- UCs$_2$O$_2$Se$_2$ (C2/m), absolute temperature 300 K: r2SCAN+rVV10 median velocity of phonons carrying heat along the worst-conducting direction 1.0 km/s, κ-weighted median phonon lifetime for transport along the least conductive direction 13 ps
- SnTe$_3$O$_8$ (Ia-3), antimony replacing tin (Sb$_{Sn}$): HSE (+/-) transition level above the valence band 3.49 eV, (+/-) transition level below the conduction band 1.16 eV
- NiZnLa$_2$O$_6$ (P2$_1$/c): HSEsol net magnetization 0.00 μ_B/atom
- Zn$_4$PdRh (C2/m): r²SCAN elastic modulus c$_{44}$ 77.4 GPa, elastic modulus c$_{55}$ 43.0 GPa, elastic modulus c$_{66}$ 73.3 GPa, elastic modulus c$_{15}$ 24.4 GPa, elastic modulus c$_{25}$ 8.8 GPa, elastic modulus c$_{35}$ -25.3 GPa
- squaric acid (C$_4$H$_2$O$_4$): r²SCAN band gap E$_g$ neglecting spin-orbit coupling (r2SCAN) 3.07 eV
- Cu$_2$CaCs$_3$F$_9$ (P-3m1): r²SCAN average volume per atom 15.8 Å3/atom
- Al$_3$Co$_4$Nb (I4/mmm), +2% (001) biaxial strain: GGA-PBEsol D(E) averaged from about 0.2 eV below to about 0.2 eV above E$_F$ 0.483 states/eV per atom, electron spin polarization in an energy window around E$_F$ 47.69 %, highest spin magnetic moment among all atomic sites 0.561 μ_B, energy difference ΔE with respect to the unstrained lattice 8.490 meV/atom, half-trace of the in-plane stress tensor (compression negative) 5.582 GPa
- Ca3Lu2Ta2Mo3O20 (P2/c): HSE calculated direct gap E$_g$^dir 4.84 eV, mass per unit volume 6.33 g cm⁻³, energy relative to competing phases 17 meV/atom
- amorphous Al–Y–O (32 at.% Al, 8 at.% Y and 60 at.% O): r2SCAN+rVV10 (remark: a learned potential made the glass) Cahill-Pohl minimum thermal conductivity at 300 K 1.2 W/(m K), high-temperature amorphous limit of thermal conductivity (Cahill–Pohl) 1.5 W/(m K), longitudinal wave velocity 6.80 km/s, transverse sound speed c$_T$ 3.71 km/s
- ZrHf$_3$N$_3$ (I-43m): r²SCAN ΔH$_f$ -1.65 eV per atom
- TcNiAcO$_6$ (P312): r2SCAN+U average volume per atom 13.7 Å3/atom
- NiRh4CuAl2 (P4/mmm): r²SCAN width of the hyperbolic region 0.00 eV, mean imaginary dielectric constant ε₂ due to interband transitions at wavelengths of 800 to 2500 nm 36
- RhLa$_2$P (Amm2): r²SCAN imaginary dielectric function ε$_2$ (interband only) at 0.5 eV 30, imaginary dielectric function ε$_2$ (interband only) at 0.75 eV 39, imaginary dielectric function ε$_2$ (interband only) at 1 eV 38, imaginary dielectric function ε$_2$ (interband only) at 1.25 eV 23, imaginary dielectric function ε$_2$ (interband only) at 1.5 eV 21, imaginary dielectric function ε$_2$ (interband only) at 2 eV 18
- Al$_4$Ni$_2$HfCa (Amm2): r²SCAN Drude plasma frequency 3.59 eV, square root of the mean-square Fermi velocity 4.24 ×10⁵ m/s, ρ·λ 18.0 ×10⁻¹⁶ Ω m², ħω_p,min 2.57 eV, largest principal plasma frequency 4.66 eV, figure of merit ρλ along the optimal transport axis 11.4 ×10⁻¹⁶ Ω m²
- MgCdHg2Se4 (I-42m), -1.6% uniaxial strain along [100]: evGW0@r2SCAN calculated band gap 0.95 eV
- amorphous Al–Hf–Zr–Si–O (23.5 at.% Al, 6 at.% Hf, 6 at.% Zr, 1.9 at.% Si and 62.8 at.% O): r2SCAN+rVV10 (remark: a learned potential made the glass) high-frequency dielectric constant ε$_∞$ 3.38, static dielectric constant 12.6
- ordered Ta$_{0.5}$Nb$_{0.5}$Mo$_4$ (P4/m), (1,1) superlattice: r²SCAN ΔH$_f$ -0.09 eV per atom
- Cd6SSeTe4 (Cm): vdW-DF2 effective mass of electrons 0.09 m_0
- Sc$_3$CeRb$_3$Se$_8$ (R-3m): r2SCAN+rVV10 shifted to the HSE06 gap n$_o$(589 nm) 2.84, index of refraction for c-polarized light (589 nm) 2.36
- TiLa$_4$O$_4$Se$_4$ (C2/m): r2SCAN+SOC (remark: The undoped crystal's own electrons and holes change the coefficient by 10 μV/K or more up to 10¹⁸ per cm³ at 600 K and up to 10¹⁹ at 900 K, and the second set's often at heavier doping and lower temperature too. Those values, of which some even have their sign reversed, hang on the gap, and on giving electrons and holes the same relaxation time. r2SCAN usually makes a gap too narrow. HSE06 gives these bands a gap of 1.42 eV) intrinsic conductivity per unit relaxation time (σ/τ) at T = 600 K 0.0078 ×10¹⁸ per Ω m s, intrinsic conductivity per unit relaxation time (σ/τ) at T = 900 K 0.14 ×10¹⁸ per Ω m s
- Sr3AgO4 (P4/mmm): r²SCAN ΔH$_f$ -2.23 eV per atom
- Cu2TiSn (P63/mmc): r²SCAN Cu 3d projected DOS at the Fermi level (states/eV per Cu atom) 0.054, Ti 3d projected DOS at the Fermi level (states/eV per Ti atom) 0.94, Sn 5s projected DOS at the Fermi level (states/eV per Sn atom) 0.015, Sn 5p projected DOS at the Fermi level (states/eV per Sn atom) 0.067
- Ni4SnAs3 (P-6m2): r2SCAN, with independent particles extinction coefficient κ of the film at a wavelength of 248 nm 2.65, film n at 248 nm 1.63
- HfZrTiNiPd3As4 (Pm): r²SCAN distance between the nearest nickel and arsenic atoms 2.38 Å, distance between the nearest palladium and arsenic atoms 2.49 Å, distance between the nearest titanium and arsenic atoms 2.49 Å, distance between the nearest hafnium and arsenic atoms 2.71 Å, distance between the nearest zirconium and arsenic atoms 2.74 Å
- NbCuO$_3$ (C2/m), +0.8% (001) biaxial strain: r²SCAN average volume per atom 13.9 Å3/atom; vs experiment: unstrained NbCuO3 (C2/m): volume 13.54 Å³/atom (diffraction)
- TiMoCu (P4/nmm): GGA-PBEsol (remark: without LO-TO splitting) top zone-centre optical mode 285 cm⁻¹
- Ge2SeS (R3m), at 300 K: r2SCAN+rVV10 ω at 50% κ$_{ph}$ accumulation 65 cm⁻¹, ω at 90% κ$_{ph}$ accumulation 109 cm⁻¹
- silicon(IV) oxide (P6$_1$): r²SCAN modulus of rigidity 38 GPa, modulus of elasticity 75 GPa; vs experiment: SiO2 (amorphous): shear modulus 30 GPa (quartz fiber); SiO2 (quartz, P3121): Young's modulus 75.8 GPa (single crystal, whisker, 2-10 micron)
- AuSCl (P-1): r2SCAN+rVV10 hole effective mass m$_h$* at 16° from [010] 1.1 m_0, hole mass 21° off the ab-plane normal 3.5 m_0, hole mass 21° off [10−1] 4.5 m_0
- CuPd$_9$Ta$_2$ (P4/mmm): r²SCAN unscreened Drude plasma frequency ħω_p 2.99 eV, lowest bare plasma energy over all polarisations 2.17 eV, lowest plasmon frequency 9.17 eV, fraction of incident sunlight absorbed by an opaque specimen 40 %, fraction of daylight transmitted by a 10-nm-thick film 11 %, width of the hyperbolic region 0.00 eV
- AlHoGe (Cmcm): r²SCAN average Bader volume of Ho 17.0 Å³, average Bader volume of Al 14.9 Å³, average Bader volume of Ge 27.8 Å³
- GaAu$_4$Ag$_2$ (C2/m): r²SCAN calculated fundamental gap including spin–orbit effects 0.00 eV